First-principles data

C5H3CuIN3S in P2_1/c / r2SCAN+rVV10 / mean atomic volume 14.7 Å³ per atom; vs measured: volume 15.58 Å³/atom (293 K, diffraction)
K2Zr2O5 in Pnna / HSE06 hybrid DFT / calculated band-gap energy 5.62 eV
D019 WCo3, (10-11) surface plane, top layer 2 Co, then WCo / r2SCAN meta-GGA / local magnetic moment of the topmost Co atoms 1.77 Bohr magnetons
silver thioarsenate in I-42m / HSE06 hybrid DFT / calculated smallest valence-to-conduction band separation at the same k-point 1.51 eV / calculated energy gap including spin-orbit interaction 1.48 eV
L12 CrPt3 / rMGGAC / density of states within about 0.2 eV of the Fermi energy 1.266 states/eV per atom / mean Fermi velocity ⟨vF⟩ 3.068 10⁵ m/s / electron spin polarization in an energy window around EF 47.49 % / largest on-site spin moment 3.265 Bohr magnetons; vs measured: ordered moment 2.88 μB (for Cr, polarized neutron diffraction)
VP2O7 in P2_1/c / r2SCAN+U / c-axis hole effective mass 2.8 mₑ / mh* along b 4.8 mₑ / hole effective mass along a* 34 mₑ
LiHg2GaTe4 in I-42m / DFT-LDA / calculated Eg (direct) 0.324 eV
Ca8Cu3In4N5 in Immm / r2SCAN meta-GGA / lightness (L*) 74 / CIELAB red-green coordinate a* 2 / b* -1 / CIELAB chroma C* 2
LaSnO, (100) film, about 10 Å thick (on the ordered crystal's own axes) / HSE06 hybrid DFT / calculated band-gap energy 0.00 eV
CuGe2Bi3 in Imm2 / r2SCAN meta-GGA (remark: metallic, and in good metals electrons carry most of the heat; the lattice part leaves out scattering by electrons, so may be too high) / lowest Γ-point phonon frequency excluding acoustic modes (imaginary reported as negative) 37.19 1/cm / direction-averaged lattice contribution to the thermal conductivity at 300 K 7.669 W/m·K / mean κ_lat of the monoisotopic crystal at T = 300 K 7.735 W/m·K
Sr3Pd4Sn2As2 in P-3m1 / r2SCAN meta-GGA / NN Pd–As separation 2.56 Å / NN Pd–Sn separation 2.62 Å / NN Sr–As separation 3.21 Å / NN Sr–Pd separation 3.28 Å
Cs5BiMo4O16 in C2/c, antisite Bi on the Mo sublattice, 8f site at (0.21, 0.31, 0.64) / r2SCAN with HSE06 band edges / zero-phonon line energy E_ZPL for capture of an electron by the defect with charge 0 2.97 eV / relaxation energy for electron capture in charge state 0 2.04 eV / PL band maximum ħω_max for radiative capture of a CBM electron in charge state 0 0.93 eV / PL FWHM (300 K, electron capture, initial charge 0) 0.89 eV
Zr2BAs in P6_3/mmc / r2SCAN meta-GGA / calculated band-gap energy 0.00 eV
LaMgGa4 in P6/mmm / r2SCAN meta-GGA / ε1 at 633 nm -14 / imaginary part of the dielectric constant at a wavelength of 633 nm 23
Hf2Ga2Al3 in C2/m / r2SCAN meta-GGA / Al 3p PDOS per atom integrated over occupied states 2.1 / normalized first moment of the occupied Al 3p projected density of states about EF -4.00 eV
Sr3Tl2Pb in Cmmm / r2SCAN meta-GGA / avg. Bader charge (Sr) 1.30 e / avg. Bader charge (Tl) -1.19 e / avg. Bader charge (Pb) -1.53 e
Ag2CuIn4 in C2/m, (001) surface, 10.5 Å film / HSE03 (remark: doubtful) / density of states within about 0.2 eV of the Fermi energy 0.375 states/eV per atom
Ba2CuGe3 in Fmmm / r2SCAN meta-GGA / absorption cross section per unit volume of a small sphere in water from 400 to 700 nm 13 μm²/μm³ / absorption cross section per unit volume of a small sphere in water from 700 to 1350 nm 5.2 μm²/μm³
Fr2Rb3H5 in C2/m / r2SCAN+rVV10 / avg. Bader charge (Fr) 0.76 e / avg. Bader charge (Rb) 0.77 e / avg. Bader charge (H) -0.76 e
ScTi2TaO8 in I-4m2 / DFT-LDA / calculated Eg (direct) 2.644 eV
Y5PdCu4 in P4/mmm / r2SCAN meta-GGA / shear modulus μ 35.9 GPa / Young's modulus of elasticity 93.5 GPa / Poisson ratio (ν) 0.30 / D_calc 6.39 g cm⁻³ / bulk modulus −V(∂P/∂V) 78.6 GPa / universal elastic anisotropy (AU) 0.00
HfTi2O6 in C2/m / r2SCAN meta-GGA / E above hull 62 meV per atom / cohesive energy per atom 7.06 eV per atom / D_calc 5.95 g cm⁻³ / spin-orbit-corrected formation energy per atom -3.421 eV per atom
ordered Mg0.5Cd0.5SiSb1.5As0.5 in P1 / Hartree-Fock / VRH shear modulus G 35.26 GPa / Young's modulus E in the Hill approximation 87.42 GPa / maximum zone-centre phonon frequency ω_max of the modelled cell 390.4 1/cm / energy relative to the composition-weighted average of MgCdSi2As4 and MgCdSi2Sb4 in their I-4 forms 17.73 meV per atom / Poisson's ratio from the Hill-averaged bulk and shear moduli 0.240 / polycrystalline P-wave velocity 4.830 km s⁻¹
pyrochlore yttrium zirconate, p-type conduction / HSE06 + spin-orbit coupling / thermopower S with 1e+18 carriers/cm³ at 600 K 799 μV K⁻¹ / thermopower S with 1e+19 carriers/cm³ at 600 K 601 μV K⁻¹ / thermopower S with 1e+20 carriers/cm³ at 600 K 403 μV K⁻¹ / thermopower S with 1e+21 carriers/cm³ at 600 K 206 μV K⁻¹